First-principles data

crystal & space group & system & lab value & functional & remark & result \\
\hline
ReB & P-6m2 & - & - & DFT-PBE & - & calculated energy band gap 0.00 eV \\
trirutile zinc tantalate & - & - & - & DFT-r2SCAN & - & density 8.42 g cm⁻³; energy relative to the most stable decomposition products 7 meV atom⁻¹; cohesive energy per atom 6.61 eV per atom \\
tin(II) monofluorophosphate (SnPO3F) & Cc & - & - & DD-r2SCANH with spin-orbit coupling & - & DD-r2SCANH minimum direct gap minus fundamental gap 0.00 eV \\
Be7N6Si & P31m & - & - & DFT-r2SCAN & - & total magnetic moment per atom 0.00 μB/atom \\
CrMnS2 & P-4m2 & - & - & DFT-r2SCAN & - & density 3.45 g cm⁻³; energy relative to the most stable decomposition products 131 meV atom⁻¹; cohesive energy per atom 4.04 eV per atom; electronic DOS g(EF) 0.45 per eV per atom \\
fluorite-type purple gold & - & +1% biaxial strain in the (001) plane & unstrained AuAl2 (Fm-3m): band gap = 0 eV (a metal, no gap) & WC & - & calculated energy band gap 0.00 eV \\
CrO3Ti & R3c & - & - & r2SCAN+rVV10 & - & magnetic energy difference ΔE = E_other − EFM (lowest-energy other order) 69 meV per magnetic atom \\
MnFeAs & P4/nmm & +3% uniaxial strain along [110], other dimensions held & unstrained MnFeAs (tetragonal, P4/nmm): ordered moment = 3.6 μB (for Mn, 290 K) & DFT-PBE & - & near-Fermi-level density of states (DOS, window half-width ≈ 0.4 eV) 0.745 states/eV per atom; maximum spin magnetic moment on a single atom 3.376 μB; E(ε) − E(0) 7.962 meV atom⁻¹; σ (uniaxial, tension positive) 5.638 GPa \\
AuBrCl2Cs & Imm2 & - & - & r2SCAN+rVV10 & - & volume per atom 30.4 A^3/atom \\
AgCd2AlTe4 & I-42m & - & - & DFT-HSE06 & - & calculated energy band gap 1.76 eV \\
LiVCl3 & R-3 & - & - & r2SCAN+U+rVV10 & - & total magnetic moment per atom 0.00 μB/atom \\
Al-doped 4H-SiC (10^19.25 cm⁻³) grown at 2200 °C with an anion share of 0.8 & - & - & - & VASP (PBEsol) & - & log10 p (cm^-3) 18.49; acceptor level measured from the valence-band edge 0.160 eV; log₁₀(solubility/cm⁻³) 20.68; supersaturation expressed as a chemical potential difference -1.16 eV \\
AlBBaO4 & R3 & - & - & DFT-r2SCAN & - & total magnetic moment per atom 0.00 μB/atom \\
Co6Ge3TaTi2 & Immm & - & - & DFT-r2SCAN & - & density 9.39 g cm⁻³; energy relative to the most stable decomposition products 35 meV atom⁻¹; cohesive energy per atom 5.20 eV per atom; electronic DOS g(EF) 0.13 per eV per atom \\
Mn2NaO6Pr & Cmmm & - & - & DFT-r2SCAN & 4f moments left out & total magnetic moment per atom 0.00 μB/atom \\
zincblende gallium antimonide & - & +0.75% biaxial strain in the (110) plane & - & PBE+D3 & - & E(ε) − E(0) 0.899 meV atom⁻¹; average in-plane stress (tensile positive) 0.752 GPa \\
calcium disilicide (CaSi2) & I4/mmm & - & CaSi2 (P-3m1): volume = 22.25 Å³/atom (diffraction) & PBE+D3(BJ) & - & volume per atom 22.0 A^3/atom \\
AsNb2Pb3Zr3 & P6_3/mcm & - & - & a learned potential, quasi-harmonic to first order, on a structure that the potential relaxed and DFT didn't & - & MLIP-predicted CLTE at T = 300 K, averaged over the three axes 9.3 ppm/K; linear thermal expansivity α averaged over 300–1000 K with a machine-learned force field 9.6 ppm/K; thermodynamic Grüneisen parameter at 300 K computed with a machine-learned interatomic potential 1.84; thermal pressure coefficient αK_T at 300 K (MLIP) 3.55 MPa/K; linear thermal expansion coefficient along the a axis at 300 K from a machine-learning potential 8.3 ppm/K; linear thermal expansivity parallel to b at T = 300 K (machine-learned force field) 8.3 ppm/K \\
O8P2PbSr2 & R-3m & - & - & DFT-HSE06 & - & calculated energy band gap 5.91 eV \\
Ga2Hf5N6 & P-3m1 & - & - & DFT-r2SCAN & - & density 10.94 g cm⁻³; cohesive energy per atom 6.59 eV per atom; electronic DOS g(EF) 0.215 per eV per atom \\
AlBNAs & R3m & -3% uniaxial strain along [0001], other dimensions held & - & PET-OMAD-S+D3(BJ) (machine-learned potential) & - & E(ε) − E(0) 11.53 meV atom⁻¹; σ (uniaxial, tension positive) -10.44 GPa \\
Cs2In3 & I4/mmm & - & - & r2SCAN+rVV10 & - & total magnetic moment per atom 0.00 μB/atom \\
Be-doped GaAs (10^19.3 cm⁻³) grown at 750 °C with an anion share of 0.6 & - & - & - & our DFT code (r2SCAN) & in holes, at the solubility limit & log10 doping limit (cm⁻³) 20.64 \\
SnTi2 & P6_3/mmc & - & - & DFT-PBEsol & without LO-TO splitting & maximum zone-center phonon frequency (no LO-TO splitting) 287 cm⁻¹ \\
fluorite-type cobalt disilicide & Fm-3m & at 10 GPa & - & DFT-r2SCAN & - & calculated energy band gap 0.00 eV \\
Be2CsO8TlV2 & P-3m1 & - & - & r2SCAN+rVV10 & - & density 4.90 g cm⁻³; energy relative to the most stable decomposition products 30 meV atom⁻¹; cohesive energy per atom 5.63 eV per atom \\
Ho3MgC & Pm-3m & - & - & PET-OMat, quasi-harmonic to first order (on a structure that the potential relaxed and DFT didn't) & - & MLIP-predicted CLTE at T = 300 K, averaged over the three axes 8.8 ppm/K; linear thermal expansivity α averaged over 300–1000 K with a machine-learned force field 9.4 ppm/K; thermodynamic Grüneisen parameter at 300 K computed with a machine-learned interatomic potential 1.05; linear thermal expansion coefficient along the a axis at 300 K from a machine-learning potential 8.8 ppm/K; linear thermal expansivity parallel to b at T = 300 K (machine-learned force field) 8.8 ppm/K; αc (300 K, MLIP) 8.8 ppm/K \\
CsPbCl2F & Amm2 & - & - & r2SCAN+rVV10 & without LO-TO splitting & maximum zone-center phonon frequency (no LO-TO splitting) 245 cm⁻¹ \\
MgMnNi2 & Fm-3m & - & - & DFT-r2SCAN & - & total magnetic moment per atom 1.25 μB/atom \\
AsBaNa & Pnma & - & - & r2SCAN+rVV10 & without LO-TO splitting & maximum zone-center phonon frequency (no LO-TO splitting) 192 cm⁻¹ \\
Ca3O12Sm2Tc3 & P-1 & - & - & DFT-HSE06 & 4f levels left out & calculated energy band gap 1.73 eV \\
C2HfSi & P-4m2 & - & - & DFT-PBE & - & K0 167 GPa \\